{"formula": "Fe4Pt2Pd3", "sg": "C2/m", "case": "(100) surface, 12.0 Å film", "xc": "r²SCAN", "calculated band-gap energy [eV]": 0.0}
{"formula": "Ge3Si3Sn2", "sg": "Amm2", "xc": "HSE06", "calculated band-gap energy [eV]": 0.4}
{"formula": "Ca2Co2SiN", "sg": "Immm", "case": "-1.5% biaxial strain in the (010) plane", "xc": "r²SCAN", "calculated band-gap energy [eV]": 0.0}
{"formula": "Cu8V", "sg": "I4/mmm", "xc": "HSE03", "remark": "not the ground state", "calculated band-gap energy [eV]": 0.0}
{"formula": "zinc-blende GeSi", "sg": "F-43m", "expt.": "Si0.5Ge0.5 (alloy, amorphous): optical gap = 1.43 eV (film, hydrogenated a-Si,Ge:H, about 50 at.% Ge, magnetron sputtered, Tauc plot)", "xc": "HSE06+D3", "calculated band-gap energy [eV]": 1.1}
{"formula": "Cl5GeNaSn", "sg": "C2/c", "xc": "r2SCAN+rVV10", "calculated band-gap energy [eV]": 2.7}
{"formula": "C16H16Cl2O2Sn", "sg": "Cc", "xc": "HSE06", "calculated band-gap energy [eV]": 5.2}
{"formula": "Au2HfMg", "sg": "Fm-3m", "xc": "r²SCAN", "calculated band-gap energy [eV]": 0.0}
{"formula": "Zr3CN2", "sg": "P-6m2", "xc": "WC", "calculated band-gap energy [eV]": 0.0}
{"formula": "AgF4OV", "sg": "P2_1/c", "xc": "GW (G0W0@r2SCAN)", "calculated band-gap energy [eV]": 3.6}
{"formula": "stannite Ag2Se4SiZn", "sg": "I-42m", "case": "ε_biax = -1.5% in the (001) plane, all other strains zero", "xc": "HSE06", "calculated band-gap energy [eV]": 1.5}
{"formula": "AgF6NiRb", "sg": "P312", "xc": "r2SCAN+U", "calculated band-gap energy [eV]": 1.1}
{"formula": "C4Th3Zr", "sg": "R-3m", "xc": "HSE06", "calculated band-gap energy [eV]": 0.0}
{"formula": "VWO5", "sg": "Pmn21", "xc": "r2SCAN+U", "calculated band-gap energy [eV]": 0.9}
{"formula": "Cu2Ge4O13Sc2", "sg": "P2_1/m", "xc": "HSE06", "calculated band-gap energy [eV]": 4.4}
{"formula": "BiLa3Te2", "sg": "Cmmm", "xc": "HSE06", "calculated band-gap energy [eV]": 0.0}
{"formula": "SnSbF5", "sg": "P1", "case": "on the lattice of GeSbF5", "xc": "HSEsol", "calculated band-gap energy [eV]": 5.0}
{"formula": "Ag2PtZn", "sg": "P-6m2", "case": "constrained to the PtAuAg2 lattice", "xc": "r2SCAN+SOC", "calculated band-gap energy [eV]": 0.0}
{"formula": "Mn2NbNiTa2", "sg": "C2/m", "xc": "HSE12", "calculated band-gap energy [eV]": 0.0}
{"formula": "Cs2Al2As2S", "sg": "C2/m", "case": "on the lattice of Cs2Al2P2S", "xc": "TM", "calculated band-gap energy [eV]": 1.5}
{"formula": "TlRbLi2TeSe", "sg": "Pm", "case": "+1.5% biaxial strain in the (001) plane", "xc": "HSE06", "calculated band-gap energy [eV]": 2.1}
{"formula": "PdTe2", "sg": "P-3m1", "expt.": "band gap = 0 eV (a metal, no gap)", "xc": "r2SCAN+rVV10", "calculated band-gap energy [eV]": 0.0}
{"formula": "Al3PtTi2", "sg": "R-3m", "xc": "HSE06", "calculated band-gap energy [eV]": 0.0}
{"formula": "SrAg4Cd", "sg": "P-6m2", "xc": "r²SCAN", "calculated band-gap energy [eV]": 0.0}
{"formula": "Nb3V2Zn", "sg": "Cmmm", "xc": "SCAN", "calculated band-gap energy [eV]": 0.0}
{"formula": "NbS4Ta", "sg": "P-3m1", "xc": "HSE12s", "calculated band-gap energy [eV]": 0.0}
{"formula": "C14H13N5O5", "sg": "P-1", "xc": "HSE06", "calculated band-gap energy [eV]": 2.6}
{"formula": "Ba6BiSe4", "sg": "Cmcm", "xc": "HSE06", "calculated band-gap energy [eV]": 0.1}
{"formula": "CaBiCrO5", "sg": "P21/c", "xc": "HSE06", "calculated band-gap energy [eV]": 2.2}
{"formula": "Ba3IrO7", "sg": "P4/mbm", "xc": "r²SCAN", "calculated band-gap energy [eV]": 0.0}
{"formula": "rock-salt NSc", "sg": "Fm-3m", "case": "under biaxial strain of +0.75% in the (110) plane", "expt.": "unstrained NSc (Fm-3m): band gap = 0.9 eV", "xc": "OFR2", "remark": "doubtful: the gap is so narrow that the bands may be crossed or inverted", "calculated band-gap energy [eV]": 0.0}
{"formula": "Au4Cu5Zn", "sg": "C2/m", "case": "(110)-oriented surface, 11.2 Å thick", "xc": "HSE06", "calculated band-gap energy [eV]": 0.0}